[DFT (r2SCAN)] O6 Y3 Zr1 (space group R-3): volume = 14.5 Å³ per atom
[DFT (r2SCAN)] La2Ni2Ga3Sn (space group Cmmm): volume = 20.7 Å³ per atom
[DFT (r2SCAN)] Bi2 Cu4 S5 (space group R-3m): volume = 19.2 Å³ per atom
[r2SCAN+rVV10] Cm(NO3)(OH)2 (space group P2_1): volume = 10.1 Å³ per atom
[DFT (r2SCAN)] K2ScTlCl6 (space group R3), R3 order with 30% unlike pairs: volume = 31.1 Å³ per atom
[r2SCAN+U] CoRuO4 (space group I41md): volume = 9.6 Å³ per atom
[r2SCAN+rVV10] dinitrogen tetroxide (N2O4) (space group P2_1/c): volume = 12.2 Å³ per atom [measured: volume 13.54 Å³/atom (228 K, diffraction)]
[DFT (r2SCAN)] Rh1 Sn2 (space group Cmce): volume = 20.5 Å³ per atom [measured: Rh1 Sn2 (I4/mcm): volume 19.37 Å³/atom (diffraction)]
[r2SCAN+rVV10] Ga1 Mg2 N4 P1 (space group Pmn2_1): volume = 10.9 Å³ per atom
[DFT (r2SCAN)] Hf1 Mg1 N2 (space group R-3m): volume = 11.2 Å³ per atom
[DFT (r2SCAN)] BaPdIn6 (space group P4/mmm): volume = 26.6 Å³ per atom
[TM] In1 Ti8 (space group I4/mmm): volume = 17.5 Å³ per atom
[DFT (r2SCAN)] Ta5 Ti2 (space group R-3m), ε_[11-20] = -1%, uniaxial: volume = 17.8 Å³ per atom
[DFT (r2SCAN)] GeSi7 (space group P-43m): volume = 20.4 Å³ per atom
[DFT (r2SCAN)] Ge1 Hf2 O2 (space group C2/m): volume = 14.4 Å³ per atom
[HSE06+D3] Al1 Na1 P2 S3 Se3 (space group P1): volume = 22.9 Å³ per atom
[DFT (LDA)] As1 K1 (space group Cmcm): volume = 29.3 Å³ per atom [measured: As1 K1 (P212121): volume 34.11 Å³/atom (diffraction)]
[r2SCAN+U] K2 Ni1 O6 Rh2 (space group C2/m): volume = 13.3 Å³ per atom
[r2SCAN+rVV10] Ca1 Cl8 Mg2 Sr1 (space group P2/m): volume = 25.2 Å³ per atom
[MACE-MPA-0 (machine-learned potential)] Cs2 Hg3 S8 Zr2 (space group P-1): volume = 32.8 Å³ per atom
[DFT (r2SCAN)] Al1 C2 S1 Ti4 (space group P-6m2): volume = 13.2 Å³ per atom
[DFT (r2SCAN)] S4 Si1 Sr2 (space group Ama2): volume = 25.4 Å³ per atom
[DFT (r2SCAN)] Ba2 O7 Sb2 (space group Imma): volume = 14.8 Å³ per atom
[DFT (r2SCAN)] LaYN2 (space group P4/mmm): volume = 16.8 Å³ per atom
[MACE-MPA-0 (machine-learned potential)] Nb8Pt (space group Fmmm): volume = 17.8 Å³ per atom
[r2SCAN+rVV10] C14H6Ag2N2NiO10 (space group P-1): volume = 10.4 Å³ per atom [measured: volume 11.12 Å³/atom (298 K, diffraction)]
[DFT-PBEsol] Al1 Mo5 Ti4 (space group P4/mmm): volume = 15.3 Å³ per atom
[PET-OMAD-S (machine-learned potential)] Hf1 O1 Ti2 (space group Cmmm): volume = 14.1 Å³ per atom
[DFT (r2SCAN)] Fe1 O6 Zn1 Zr2 (space group R3): volume = 11.7 Å³ per atom
[DFT (r2SCAN)] Co2 Rh1 Ta2 (space group P4/mbm): volume = 13.9 Å³ per atom
[r2SCAN+U] Bi2ZnNiO6 (space group P21/c): volume = 11.9 Å³ per atom
[rev-vdW-DF2] Se1 Te1 Zr1 (space group C2/m) (remark: doubtful: it relaxed to a cell whose proportions differ from the given one's by over 8%): volume = 27.9 Å³ per atom